Calculated properties

With HSE06+D3, we obtain for rhombohedral Bi2SF4 [R-3m] a net magnetic moment μ of 0.0 Bohr magnetons per atom.

With HSE06+BSE, we obtain for cubic NaMgRhH6 [F-43m] an energy of the lowest optically active exciton of 3.937 eV and a 589 nm refractive index with excitonic contributions included of 2.311.

Calculations on rhombohedral ZrTaMn4 [R3m] with r2SCAN yield an unsigned on-site spin magnetic moment (Zr, w/ SOC) of 0.41 μ_B, an unsigned on-site spin magnetic moment (Ta, w/ SOC) of 0.66 μ_B and a total spin magnetic moment with spin-orbit coupling of 4.64 μB per formula unit.

Calculations on Cr on Cu's site in Cu3Ga3SiSe8 [P-4] (site 1a at 0 0 0) with HSE06 yield an ε(0/+) − Ev of 0.88 eV and an Ec − ε(0/+) of 1.10 eV.

With PBEsol, we obtain for orthorhombic HfSnS4 [Pnc2] an aggregate shear-wave velocity VS of 2.279 km s⁻¹ and a Debye temperature from elastic wave velocities of 273.0 K.

Calculations on trigonal Mn2GeBr6 [P-31c] with HSE06 yield a largest atomic spin magnetic moment of 4.562 μ_B.

With r2SCAN, we obtain for hexagonal SrPtIn [P-62m] a calculated electronic band gap Eg with SOC included of 0.00 eV.

Calculations on Ag3NbO4 [I-42m] with AM05 yield an electron band mass of 0.57 mₑ.

Calculations on type-II clathrate silicon [Fd-3m] with r2SCAN yield an atomic volume of 23 Å3/atom. When Si (Ia-3) is measured, the volume is 18.26 Å³/atom (diffraction).

With r²SCAN+rVV10, we obtain for orthorhombic gallium bismuthide [Cmcm] a Ga 4s PDOS at EF (states/eV/Ga atom) of 0.091, a Ga 4p PDOS at EF (states/eV/Ga atom) of 0.28, a Bi 6s PDOS at EF (states/eV/Bi atom) of 0.039 and a Bi 6p PDOS at EF (states/eV/Bi atom) of 0.46.

With r²SCAN+rVV10, we obtain for amorphous As28Ge25Se47 (remark: a learned potential made the glass) a mass density (ρ) of 4.484 g/cm^3, a Young's modulus (Y) of 21.906 GPa, an average coordination number Z of 2.773, an average bond length of 2.427 Å and an energy of formation from the elements of -0.091 eV atom⁻¹.

Calculations on rhombohedral SrNi4P2 [R-3m] with r2SCAN yield a DOS(EF) of 0.55 per eV per atom.

With r2SCAN, we obtain for rhombohedral Y3Pt2 [R-3] an interband part of Im ε(ω) at a photon energy of 3 eV of 6.9 and an interband part of Im ε(ω) at a photon energy of 5 eV of 8.1.

Calculations on monoclinic indium metaphosphate [Cc] with r2SCAN yield a first-neighbor distance r(P–O) of 1.48 Å and a first-neighbor distance r(In–O) of 2.12 Å.

Calculations on rhombohedral Al2GeSiTe2 [R3m] with HSE06 yield a calculated energy gap of 1.5 eV.

Calculations on monoclinic C2H7BF4N4O [P21/c] with r²SCAN+rVV10 yield an effective electron mass in the b direction of 17 mₑ and an electron effective mass along [001] of 18 mₑ.

With r²SCAN+rVV10, we obtain for tetragonal Bi2Cu2InO4Te2 [I4/mmm] a DOS(EF) of 0.16 per eV per atom.

With HSE06, we obtain for a neutral missing nickel atom in orthorhombic HMnNiO3 [Cmc21] (vs. pure elements, 24 atoms/cell) (remark: doubtful: it includes the strain energy of another functional's geometry) a ΔEf of 5.1 eV.

Calculations on the Bi2Te3/In2Se3-oct vdW heterojunction with HSE06 with r²SCAN's spin-orbit shift yield a calculated energy gap of In2Se3-oct of 1.50 eV.

With r2SCAN, we obtain for tetragonal PrBiCu2O2Se2 [P4mm] a magnitude of e²qQ/h at the Cu site of 6.48 MHz, a position of the highest-frequency peak in the copper NQR spectrum of 3.66 MHz, an electric field gradient Vzz at O of -5.01 ×10²¹ V/m², a (Vxx − Vyy)/Vzz at the O site of 0.97, a magnitude of e²qQ/h at the O site of 3.10 MHz and a position of the highest-frequency peak in the oxygen NQR spectrum of 0.824 MHz.

With r2SCAN, we obtain for orthorhombic HfTiMn [Amm2] a shortest Mn–Mn distance of 2.52 Å, a first-neighbor distance r(Ti–Mn) of 2.57 Å, a first-neighbor distance r(Hf–Ti) of 2.99 Å and a first-neighbor distance r(Hf–Mn) of 3.03 Å.

With r2SCAN, we obtain for cubic Mg4Ir7Si6 [Im-3m] a G-modulus of 91.2 GPa, a Young's modulus (Y) of 236 GPa, a Poisson ratio (ν) of 0.29, a calculated density of 10.6 g/cm^3, a bulk modulus of 189 GPa and a universal anisotropic index of 0.09.

Calculations on orthorhombic Zr6TiV3Ag2 [Cmmm] with r2SCAN (remark: doubtful) yield a ΔEf of 0.0 eV atom⁻¹.

With HSE12, we obtain for the (010) orthorhombic Y2Se2Te surface [Immm] (8.4 Å thick film) a surface ionisation energy of 6.0 eV.